| compound | symmetry | system | measured | theory | result |
|---|---|---|---|---|---|
| B2 TiOs | Pm-3m | - | - | the RPA on formation and cohesion (on PBEsol's orbitals) | RPA cohesive energy 6.94 eV/atom |
| α-B | R-3m | (10-10) in-plane biaxial strain of -1.6% | unstrained B (β (rhombohedral), R-3m): band gap 1.6 eV | DFT (LDA) | theoretical band gap 1.36 eV |
| sodium nickel palladium fluoride (Na2NiPdF6) | R3 | - | - | r²SCAN+U | density ρ 4.27 g/cc; formation energy ΔEcp relative to the most competing phases 21 meV atom⁻¹ |
| tin silicide (SnSi3) | P-4m2 | neutral Sn antisite on the Si site (Sn_{Si}) (next to 4 Si), supercell of 32 atoms | - | DFT-PBEsol | avg. 1NN radial relaxation around the defect (+ outward, − inward) 0.184 Å; maximum host-atom displacement 0.184 Å |
| tuite (Ca3(PO4)2) | - | - | Ca3(PO4)2 (phase not stated): formation enthalpy -4120.8 kJ/mol, or -3.2853 eV/atom (single crystal, 298 K) | r²SCAN+rVV10 | E_f -3.19 eV/atom |
| lithium silver boride (LiAgB2) | R3m | temperature: 800 | - | PET-OMAD, by classical dynamics at 300 K | linear expansion coefficient α at 300 K from uMLIP molecular dynamics 17.1 ppm/°C |
| Ag2Se | I-4m2 | - | - | DFT-PBE | net magnetization 0.00 Bohr magnetons per atom |
| NaSbSe2 | C2/c | - | NaSbSe2 (Fm-3m): band gap 1.3 eV (298 K, approximate) | DFT-HSE06 | theoretical direct band gap 1.15 eV |
| cesium cobalt oxide (CsCo2O4) | I-4 | - | - | r²SCAN+U | theoretical direct band gap 1.41 eV |
| lanthanum palladium antimonide (LaPdSb) | P6_3/mmc | - | - | DFT-r2SCAN | net magnetization 0.00 Bohr magnetons per atom |
| potassium silver gold iodide (K2AgAuI4) | Fmm2 | - | - | r²SCAN+rVV10 | net magnetization 0.00 Bohr magnetons per atom |
| barium magnesium hydride (Ba2MgH6) | P-3m1 | - | - | the Bethe-Salpeter equation (on r²SCAN's bands) | BSE binding energy of the lowest singlet exciton 0.270 eV; E(first bright exciton) − E(S1) 48 meV; E(first non-dark singlet) − E(S1) 48 meV; total oscillator strength of the first bright excitonic transition 2.84 per nm³; f_osc (first bright exciton, optimal polarization) 8.5 per nm³; singlet–triplet exchange splitting of the lowest exciton 41.0 meV |
| Cs2SiF6 | Fm-3m | - | - | r²SCAN+D3(BJ) | average electron effective mass 0.51 m_0 |
| Tl2SbF5 | P4mm | - | - | G₀W₀@r²SCAN (with r²SCAN's spin-orbit coupling added) | theoretical smallest direct gap from G0W0 with spin-orbit coupling 6.49 eV; theoretical minimum direct gap minus fundamental gap from G0W0 with spin-orbit coupling 0.38 eV |
| lithium iron oxide (Li2Fe3O5) | C2/m | - | - | r²SCAN+U | maximum local magnetic moment 3.98 μ_B |
| yttrium gold germanide (YAuGe) | P6_3mc | - | volume 20.52 Å³/atom (diffraction) | r²SCAN+D3(BJ)-ATM+SOC | average volume per atom 20.6 Å³ per atom |